Formula  Space group  System  Method  Remark  Result  measured
Sn$_{2}$NaIBr$_{4}$  C2/m  -  r2SCAN+rVV10  -  mean Bader charge on sodium atoms 0.87 e; mean Bader charge on tin atoms 1.16 e; mean Bader charge on iodine atoms -0.54 e; mean Bader charge on bromine atoms -0.66 e  -
Ca2Mg3Pt2  C2/m  -  r2SCAN  -  B$_{0}$ 59 GPa  -
Ni3Sn-type LaAl3  P63/mmc  -  r2SCAN  -  dω_max/dP 6.0 cm-1/GPa; Gruneisen parameter of the highest phonon mode 1.17; lowest mode Grüneisen parameter γ$_{i}$, excluding modes below 50 cm-1 0.59; K$_{0}$ 65 GPa  bulk modulus 63 GPa (high-pressure equation of state)
C$_{6}$H$_{7}$O$_{3}$F  P1  -  r2SCAN with spin–orbit coupling  -  spin splitting of the valence band 0.00 meV; CB spin splitting 0.00 meV  -
TaBiBa$_{2}$O$_{6}$  C2/m  -  MACE-MPA-0 (machine-learned potential)  -  ΔE relative to Fm$\bar{3}$m -15.39 meV atom⁻¹  -
Ag2GeO3  P212121  V on Ge's site  HSE06  -  E(0/+1) - E$_{VBM}$ 1.23 eV; E$_{CBM}$ - E(0/+1) 0.09 eV  -
LaCH  C2/m  -  r2SCAN  -  E$_{form}$ -0.55 eV/atom  -
Ga$_{2}$NiCoCa  P4$_{2}$/mmc  -  PBEsol  -  E$_{form}$ -0.37 eV/atom  -
Ba2HoInSe5  Cmc21  -  r2SCAN+rVV10  -  shear modulus of elasticity 23.4 GPa; Young's modulus (Y) 59.0 GPa; Poisson's ratio 0.26; ρ$_{calc}$ 5.93 g/cm^3; bulk modulus 40.1 GPa; universal anisotropy index A^U 0.48  -
InScTeO$_{6}$  P$\bar{3}$1c  -  HSE06  -  calculated band gap 3.73 eV  -
Ag$_{4}$SeF$_{2}$  Fdd2  -  r2SCAN  -  R at λ = 450 nm 20 %; R at λ = 550 nm 22 %; R at λ = 633 nm 27 %; R at λ = 650 nm 27 %  -
Au$_{4}$Ba$_{3}$As$_{4}$  C2/m  -  r2SCAN+rVV10  -  E$_{form}$ -0.83 eV/atom  -
CoMnY  Imma  -  r2SCAN with spin–orbit coupling  -  orbital magnetic moment of yttrium with spins along the b axis -0.007 μB; orbital magnetic moment of cobalt with spins along the b axis 0.071 μB; cobalt orbital moment m$_{orb}$ for S ∥ c 0.070 μB  -
Ga$_{5}$Cu$_{3}$La$_{2}$  P$\bar{4}$m2  -  r2SCAN  -  CIE 1976 lightness 83; a* -1; yellowness (b*) 4; C* 4  -
AuLaSb$_{2}$  P4/nmm  -  HSE06 with spin–orbit coupling  -  σ/τ (undoped, 300 K) 390 ×10¹⁸ per Ω m s; σ/τ (undoped, 600 K) 390 ×10¹⁸ per Ω m s; σ/τ (undoped, 900 K) 380 ×10¹⁸ per Ω m s  -
cubic GdSb(100)/orthorhombic BaCl$_{2}$(100) interface  -  -  r2SCAN+rVV10  this method failed a lab check: work of separation  interfacial work of separation 0.60 J/m²  -
amorphous As26Se74  -  -  r2SCAN+rVV10  a learned potential made the glass; this method failed its lab check; its conductivities tend to be low  κ$_{AF}$ at 600 K 0.146 W/m·K  -
Pd3Ag  I4/mmm  -  r2SCAN  -  palladium 4d occupation number per atom 9.4; E$_{F}$-referenced center of mass of the occupied Pd 4d partial DOS -2.23 eV; silver 4d occupation number per atom 9.8; E$_{F}$-referenced center of mass of the occupied Ag 4d partial DOS -4.15 eV  -
monoclinic HfZrO$_{4}$(001) [ferroelectric hafnia (100)] on a trigonal SrZn$_{2}$As$_{2}$(0001) substrate  -  -  r2SCAN+rVV10 with HSE06 band edges  -  hole barrier from the film into the substrate -4.82 eV; electron barrier from the substrate into the film -0.18 eV  -
IrHfGe  P$\bar{6}$m2  -  rSCAN  -  average volume per atom 16.4 Å^3/atom  -
CrAsO$_{4}$  I4$_{1}$md  -  HSE06  -  E$_{form}$ -1.68 eV/atom  CrAsO4 (phase not stated): formation enthalpy -1062.1 kJ/mol, or -1.8347 eV/atom (298.15 K)
C$_{6}$H$_{24}$Cl$_{6}$N$_{3}$Sb  P$\bar{1}$  -  r2SCAN+rVV10  -  average volume per atom 11.1 Å^3/atom  -
PtGe$_{2}$  Pnnm  -  r2SCAN  -  spin polarization of the current (negative for minority spin) 0.00 %; lowest plasma frequency ω$_{p}$ along any direction 3.89 eV; largest principal plasma frequency 5.15 eV; ρλ figure of merit 16.9 10⁻¹⁶ Ω m²; best-axis ρλ product 13.6 10⁻¹⁶ Ω m²; ρλ along the worst axis 19.7 10⁻¹⁶ Ω m²  -
SrAgBiSe3  P21/m  (100) surface, ending in Ag over Se, from the bulk band edges  HSE06  -  surface EA 3.84 eV  -